When SrLa2P (#160) is calculated with r2SCAN+rVV10, the magnetisation is 0.063 T and the spin polarisation at Fermi level is -35 %.
We ran r2SCAN+U on NiV2O6 (P-1) and found that its magnetisation is 0.24 T.
When TlSn2VF8 (#2) is calculated with r2SCAN+U, the magnetisation is 0.12 T.
When RbCeZnSe3 (Cmcm) is calculated with r2SCAN+rVV10, the magnetisation is 0.065 T.
In experiments on YFeNi4 (alloy, P6/mmm), the saturation moment per atom is 0.6667 μB (4 K, magnetometry up to 21 kOe). We ran DFT (r2SCAN) on YFeNi4 (#187) and found that its magnetisation is 0.63 T and its spin polarisation at Fermi level is -54 %.
We ran DFT (r2SCAN) on Cs2RbPuF6 (#225) and found that its magnetisation is 0.24 T.
We ran r2SCAN+U on LaCeO2Cl2 (P4mm) and found that its magnetisation is 0.10 T.
We ran r2SCAN+U on CsCrF6 (#166) and found that its magnetisation is 0.083 T.
We ran DFT (r2SCAN) on MnRh12Pt3 (#123) and found that its magnetisation is 0.063 T and its spin polarisation at Fermi level is 10 %.
We ran DFT (r2SCAN) on ZrIrIn (P-62m) and found that its magnetisation is 0.017 T and its spin polarisation at Fermi level is 23 %.
When Na3PuI6 (C2) is calculated with r2SCAN+U, the magnetisation is 0.14 T.
We ran DFT (r2SCAN) on Y7Te (Cmcm) and found that its magnetisation is 0.019 T and its spin polarisation at Fermi level is -10 %.